Computed values

We ran HSE on CsKPdGe2 (space group P-6m2) and found that its calculated E_g (direct) is 0.883 eV.

We ran HSE06+D3(BJ) on Hf1 Se6 Sn1 Zr1 (space group P312) and found that its calculated E_g (direct) is 0.570 eV.

When lanthanum(III) selenide (space group R-3c) is calculated with DD-RSH-CAM, the calculated E_g (direct) is 3.603 eV. In experiments on La2Se3 (I-43d), the band gap is 2.3 eV.

We ran GGA-PBEsol on O6 Sr1 Te1 Zr1 (space group P312) (under 3 GPa pressure) and found that its calculated E_g (direct) is 2.800 eV.

When Bi1 Br1 Mg1 S2 (100) (space group C2/m) (film 18.9 angstroms in thickness) is calculated with GLLB-SC, the calculated E_g (direct) is 2.645 eV.

We ran HSE12 on a (11-20) film of Rb2YScS4 (about 8 Å thick, with K for the outermost Rb) and found that its calculated E_g (direct) is 3.652 eV.

We ran r²SCAN on the (11-20) surface of BaCu2Se2 (space group P-3m1) (4.2 Å film) and found that its calculated E_g (direct) is 1.448 eV. When bulk BaCu2Se2 (Pnma) is measured, the band gap is 1.8 eV (powder, 295 K, diffuse reflectance).

We ran HSE on Al3B3N3SbP2 (space group P31m) (-0.75% biaxial strain in the (0001) plane) and found that its calculated E_g (direct) is 1.357 eV, its median photon energy hν for optical transitions is 6.741 eV, its strain energy is 1.886 meV per atom and its average in-plane normal stress (+ tensile, − compressive) is -3.268 GPa.

When zinc-blende SiGe (space group F-43m) is calculated with LC-ωPBE, the calculated E_g (direct) is 7.895 eV.

When wurtzite ZnS (space group P63mc) (+6.75% shear strain between [1-100] and [0001]) is calculated with HISS, the calculated E_g (direct) is 3.852 eV, the strain energy is 8.763 meV per atom and the shear stress τ is 2.116 GPa. Experimentally, unstrained ZnS (2H, P63mc) has a band gap of 3.91 eV (2 K, gap at Gamma).

We ran r2SCAN0+SOC on sodium hexafluorotantalate (space group P42/mcm) and found that its calculated E_g (direct) is 9.645 eV.

We ran GGA-PBEsol on Li2PbF6 (space group P-31m) and found that its calculated E_g (direct) is 3.230 eV.

We ran r2SCAN0 on As2 Na4 Zn1 (space group R-3m) and found that its calculated E_g (direct) is 2.257 eV.

When Al2 In3 P1 Sb4 (space group Cm) (sheared by +3% between the [010] and [001] axes) is calculated with HSE, the calculated E_g (direct) is 0.809 eV, the strain energy is 2.207 meV per atom and the shear stress τ is 0.776 GPa.

When AgZn2GaS4 (space group I-42m) is calculated with mBJ, the calculated E_g (direct) is 2.875 eV.

When BaMgPH (space group P3m1) is calculated with HSE, the calculated E_g (direct) is 3.254 eV.

We ran DD-r2SCANH on Ge1 Pt1 Zr1 (space group F-43m) (-4.5% biaxial strain parallel to (001)) and found that its calculated E_g (direct) is 2.050 eV.

When Ba1 I2 O6 (space group C2/c) is calculated with HSE, the calculated E_g (direct) is 5.185 eV.

When Be1 Cu1 In1 Se3 (space group Cm) is calculated with PBE0, the calculated E_g (direct) is 2.068 eV.

We ran r²SCAN on ordered CdS0.4Se0.6 (11-20) (space group R3m) (film 4.2 angstroms in thickness) and found that its calculated E_g (direct) is 2.361 eV.

When SrPbTe2 (space group P4/mmm) (on the lattice of CaPbTe2) is calculated with HSE, the calculated E_g (direct) is 1.401 eV.

We ran HSE on As2 Cd2 Ra1 (space group P-3m1) and found that its calculated E_g (direct) is 0.647 eV and its hole eff. mass (directional harmonic avg.) is 0.115 m₀.

We ran SCAN0 on GaN (space group P42/mnm) and found that its calculated E_g (direct) is 4.074 eV. In the lab, GaN (wurtzite, P63mc) shows a band gap of 3.4 eV (optical).

We ran HSE06+D3 on CH7N7O4 (space group Pc) (under 1.5 GPa pressure) and found that its calculated E_g (direct) is 3.630 eV.

We ran HSE12s on an atomically thin sheet of Ca1 Cl1 S1 Tl1 (bilayer, one layer rotated by 180°, Tl directly above S) and found that its calculated E_g (direct) is 1.780 eV.

We ran GW (G₀W₀@HSE06) on H1 Ta1 Te2 (space group R3m) and found that its calculated E_g (direct) is 2.409 eV.

We ran GW (G₀W₀@r2SCAN) on Ge1 O3 Sn1 (space group R-3) and found that its calculated E_g (direct) is 4.476 eV.

We ran HISS on C14H14N4O6 (space group P-1) (+1.5% uniaxial strain along [100]) and found that its calculated E_g (direct) is 4.309 eV.

When Al3 P1 Sb2 (space group I-4m2) (under 1.5 GPa pressure) is calculated with HSE12s, the calculated E_g (direct) is 1.443 eV.

When Ba1 O4 Pb3 (space group I4mm) (keeping the SrPb3O4 lattice) is calculated with HSE, the calculated E_g (direct) is 3.402 eV.

We ran HSEsol on Bi1 Rh1 Sr1 (space group P21/m) (remark: doubtful) and found that its calculated E_g (direct) is 0.752 eV.

When Au1 Cu1 I4 Rb1 Tl1 (space group C2) is calculated with HSE, the calculated E_g (direct) is 3.762 eV.